Computed values

With r2SCAN+rVV10, we obtain for monoclinic SnZnCs₂Te₄ [C2/c] a formation energy of -0.8 eV per atom.

With HSE06 + spin-orbit coupling, we obtain for free holes in spinel MgY₂S₄ [Fd3̄m] a Seebeck coefficient at 900 K (doping 1e+18 per cm³) of 756 μV/K, a Seebeck coefficient at 900 K (doping 1e+19 per cm³) of 558 μV/K, a Seebeck coefficient at 900 K (doping 1e+20 per cm³) of 361 μV/K and a Seebeck coefficient at 900 K (doping 1e+21 per cm³) of 177 μV/K.

Calculations on Ca2CuO2Br2 [I4/mmm] with r2SCAN+rVV10 yield an elastic constant (C11) of 169 GPa, an elastic constant (C12) of 60.8 GPa, an elastic constant (C13) of 19.1 GPa, an elastic constant (C33) of 29.1 GPa, an elastic constant (C44) of 20.5 GPa and an elastic constant (C66) of 61.2 GPa.

Calculations on wurtzite cadmium sulfide with r2SCAN yield a volume of 25 Å³ per atom. As measured, it has a volume of 25.12 Å³/atom (diffraction).

With HSE06, we obtain for C substituting for Si at the Ti₅Si₃(101̄1)/Si(001) interface (1.69×10¹⁴ per cm²) (remark: another sort of site lies lower; a lone dopant may differ; an idealized interface; the same calculation in r2SCAN failed its lab check) an electron barrier of 0.17 eV and a hole barrier of 0.98 eV.

With HSE06, we obtain for tetragonal ScAg₂BO₄ [I4̄] a theoretical band gap of 2.4 eV.

Calculations on ZrRu3B [Pm-3m] with r2SCAN yield a volume of 14 Å³ per atom.

Calculations on the point defect Ta_Zn in tetragonal ZnTa₂O₆ (zinc tantalate) [P4₂/mnm] with r2SCAN with HSE06 band edges yield a unpaired electrons (charge +3) of 0.00, a unpaired electrons (charge +2) of 1 and a unpaired electrons (charge -1) of 0.00.

Calculations on Cs2ZnBr4 [Pnma] with r2SCAN+rVV10 yield an electron density of states mass of 0.38 m_e, an effective density of conduction states at 300 K of 5.8e+18 per cm³, a distance to the next conduction band of 0.54 eV, a hole mass of 1.4 m_e, a hole density of states mass of 2.7 m_e and an effective density of valence states at 300 K of 1.1e+20 per cm³.

With r2SCAN, we obtain for orthorhombic Ni₅GeP₂ [Immm] an interband ε2 (3 eV) of 8.7 and an interband ε2 (5 eV) of 9.6.

With rev-vdW-DF2, we obtain for triclinic AuPSe₄ [P1̄] a binding energy of chains of 127 meV/Å and a free chain's energy above the lowest solid of 160 meV/Å.

Calculations on conduction-band electrons in cubic magnesium stannide with HSE06 + spin-orbit coupling yield a highest power factor over relaxation time (with a coefficient of at least 100 microvolt per K, 300 K) of 8.2 ×10¹⁰ W/(m K² s) and a highest power factor over relaxation time (with a coefficient of at least 100 microvolt per K, 600 K) of 47 ×10¹⁰ W/(m K² s).